DFT results

When Li5Mg3 (Cmmm, no. 65) is calculated with PET-OMAD-S (machine-learned potential), the average linear CTE at 300 K is 33.61 ppm/K, the thermodynamic Grüneisen parameter γ_th at 300 K is 1.166, the molar heat capacity at constant pressure and 300 K is 187.04 J/(mol K) and the standard entropy at 298.15 K is 220.16 J/(mol K).
We ran PBEsol, quasi-harmonic to first order, at constant pressure on Ti4VSi3 (I4/mcm, no. 140) and found that its heat capacity at constant pressure at 300 K by PBEsol is 180.0 J/(mol K).
When Ag3Sn (P63/mmc, no. 194) is calculated with r2SCAN, quasi-harmonic to first order, at constant pressure, with the electrons' part, if any, the r2SCAN-calculated heat capacity Cp at 300 K is 104.8 J/(mol K).
We ran DFT-PBEsol on Rb2HgO2 (I4/mmm, no. 139) and found that its lowest ω_opt(Γ) (< 0 if imaginary) is 60.74 cm-1, its average linear CTE at 300 K is 28.79 ppm/K, its α_⊥c(300 K) is 39.47 ppm/K, its thermodynamic Grüneisen parameter γ_th at 300 K is 1.454, its molar heat capacity at constant pressure and 300 K is 117.50 J/(mol K) and its standard entropy at 298.15 K is 199.00 J/(mol K).
When NaCl-type CsH is calculated with DFT-PBEsol (remark: doubtful), the average linear CTE at 300 K is 35.08 ppm/K, the thermodynamic Grüneisen parameter γ_th at 300 K is 0.996, the molar heat capacity at constant pressure and 300 K is 41.30 J/(mol K) and the standard entropy at 298.15 K is 72.12 J/(mol K). As measured, it has a heat capacity of 40.6 J/(mol K) (298 K).
We ran r2SCAN, harmonic, at constant volume on Heusler Rh2CuSn (Fm-3m) (element: Sn) and found that its harmonic phonon specific heat C_ph at 298 K using the r2SCAN functional is 94.8 J/(mol K).
When Na2Sn2O3 (I213, no. 199) (element: Na) is calculated with a learned potential, harmonic, at constant volume, on a structure that the potential relaxed and DFT didn't, the harmonic phonon heat capacity at 298 K calculated with a machine-learned potential is 154.0 J/(mol K).
We ran DFT-PBE on rock-salt KBr (Fm-3m, no. 225) and found that its average linear CTE at 300 K is 43.60 ppm/K, its thermodynamic Grüneisen parameter γ_th at 300 K is 1.634, its molar heat capacity at constant pressure and 300 K is 52.32 J/(mol K) and its standard entropy at 298.15 K is 99.44 J/(mol K). Experimentally, KBr (Fm-3m) has a linear thermal expansion coefficient of 38.5 10⁻⁶/K (cubic, 300 K), a Grüneisen parameter of 1.49 (high-temperature limit, thermal expansion data), a heat capacity of 52.31 J/(mol K) (B1, 298.15 K) and a standard entropy of 95.9 J/(mol K) (298.15 K, evaluated compilation).